Simulation summary

* Ba2BiTaO6 (C2/m), +2% uniaxial strain along [001], other dimensions held: HSEsol computed E_g 3.4 eV; vs lab value: Ba2BiTaO6 (R-3): band gap 3.2 eV (film, 40 nm, optical absorption)
* Nb4InAlC2 (P-6m2): BEEF-vdW computed E_g 0.0 eV
* PtI2Br (C2/c), +2% biaxial strain in the (001) plane, other dimensions held: HSE06 hybrid DFT computed E_g 1.1 eV
* C7H7ClN2 (P-1): HSE06 hybrid DFT computed E_g 4.5 eV
* Tl₄AtCl₃ (Cmmm): HSE06 hybrid DFT computed E_g 2.4 eV
* SrTiV2O8 (C2/c): HSE06 hybrid DFT computed E_g 3.9 eV
* In₂AgAu₆ (P4₂/mnm), (1 0 0) facet, 17.8 Å film: HSE06 hybrid DFT computed E_g 0.0 eV
* MgSr₃N (Pm3̄m): HSE06 hybrid DFT computed E_g 0.0 eV
* TiBi₁₂O₂₀ (I23): DFT (PBE) computed E_g 2.4 eV; vs lab value: optical gap 2.9 eV (sillenite, approximate absorption edge)
* ZnYRbBr₆ (P312): HSE06 hybrid DFT computed E_g 4.6 eV
* Au₂PdNi₃Ta₂ (I2₁2₁2₁): HSE06 hybrid DFT computed E_g 0.0 eV
* NpLaO₂I₂ (P4mm): r2SCAN+rVV10 computed E_g 1.4 eV
* Fe₂Co₆Ca₇SrO₂₄ (Amm2): r2SCAN+U computed E_g 0.0 eV
* Na2SrZn2S4 (C2/m): HSE06 hybrid DFT computed E_g 3.3 eV
* AlFeMn (P4/nmm): DFT-LDA computed E_g 0.0 eV
* Fe₃LaSr₂O₉ (P3̄m1), -1% biaxial strain in the (0001) plane: DFT (PBEsol) computed E_g 0.0 eV
* Mn₂LuGe₂ (I4/mmm): r2SCAN meta-GGA computed E_g 0.0 eV
* Sr₃P₂O₂S₆ (C2/m): HSE06 hybrid DFT computed E_g 2.8 eV
* FrReBr6 (C2/c): HSE06 hybrid DFT computed E_g 0.4 eV
* C9H12N4S2 (Fdd2): HSE06 hybrid DFT computed E_g 4.2 eV
* Pa₂BaN₄ (Fd3̄m): HSE06 hybrid DFT computed E_g 3.4 eV
* Hg₆BeMgS₈ (F4̄3m): PBEsol+D3(BJ) computed E_g 0.4 eV
* ZrHf₂Sc₉ (Immm): HSE06 hybrid DFT computed E_g 0.0 eV
* Ag2CdSiSe3S (P1): HSE06 hybrid DFT computed E_g 1.9 eV